When CrFeO6Y2 (space group P2_1/c, No. 14) is calculated with r²SCAN+U, the E_f is -3.04 eV atom⁻¹. When SbScSe (space group P4/nmm, No. 129) is calculated with PBEsol, the E_f is -1.14 eV atom⁻¹. When C3NTi8 (space group P6_3mc, No. 186) is calculated with r2SCAN, the E_f is -0.89 eV atom⁻¹. We ran r²SCAN+rVV10 on IrSe5Y7 (space group Cmc2_1, No. 36) and found that its E_f is -1.74 eV atom⁻¹. When ScVO4 (space group P21/c) is calculated with r2SCAN, the E_f is -3.00 eV atom⁻¹. We ran PBE0 on CdCuO6Se2 (space group P2_1/c, No. 14) and found that its E_f is -0.90 eV atom⁻¹. We ran MACE-MPA-0 (machine-learned potential) on ReFe5Ni (space group R3m) and found that its E_f is 0.15 eV atom⁻¹. We ran PBEsol on KCa2TaO5 (space group Immm) and found that its E_f is -2.86 eV atom⁻¹. We ran r²SCAN+rVV10 on Br10O4Pb9 (space group P4/n, No. 85) and found that its E_f is -1.19 eV atom⁻¹. When Bi2BrIO2 (space group P4mm, No. 99) is calculated with r²SCAN+rVV10, the E_f is -1.19 eV atom⁻¹. We ran r²SCAN+U on BiNaNiO4 (space group Imma, No. 74) and found that its E_f is -1.30 eV atom⁻¹. When CoF8Na6 (space group Fm-3m, No. 225) is calculated with r²SCAN+U, the E_f is -2.85 eV atom⁻¹. When CaCuO2 (space group Cmmm) is calculated with r2SCAN, the E_f is -1.91 eV atom⁻¹. We ran HSE06 on L12 Pt3Sn (space group Pm-3m, No. 221) and found that its E_f is -0.55 eV atom⁻¹. As measured, Pt3Sn (Pm-3m) has a formation enthalpy of -200.8 kJ/mol, or -0.5204 eV/atom (298 K, direct calorimetry). We ran r2SCAN on Fe3Pd5 (space group Cmmm, No. 65) and found that its E_f is -0.13 eV atom⁻¹. We ran PBEsol on Fe5Co4Mn (space group P4/mmm) and found that its E_f is 0.01 eV atom⁻¹. We ran r2SCAN on Ba3Cu2Sn4 (space group C2/m, No. 12) and found that its E_f is -0.57 eV atom⁻¹. We ran r2SCAN on AgAuMg6 (space group P-6m2, No. 187) and found that its E_f is -0.24 eV atom⁻¹. When HfIrRhZr (space group F-43m, No. 216) is calculated with r2SCAN, the E_f is -0.90 eV atom⁻¹. When Zr5Al2C3 (space group R-3m) is calculated with r²SCAN+SOC (remark: doubtful: it includes the strain energy of another functional's geometry), the E_f is -0.85 eV atom⁻¹. When Ag2UF6 (space group P-62m) is calculated with HSE06, the E_f is -2.80 eV atom⁻¹. When zinc-blende GaAs (space group F-43m) is calculated with BLYP, the E_f is -0.36 eV atom⁻¹. Measurements on GaAs (F-43m) find a formation enthalpy of -74 kJ/mol (zincblende). We ran LDA on BGeSi2 (space group C2/m, No. 12) (remark: doubtful: it includes the strain energy of another functional's geometry) and found that its E_f is 0.85 eV atom⁻¹. We ran PET-OMAD-S (machine-learned potential) on Li8Pt (space group I4/mmm, No. 139) and found that its E_f is -0.16 eV atom⁻¹.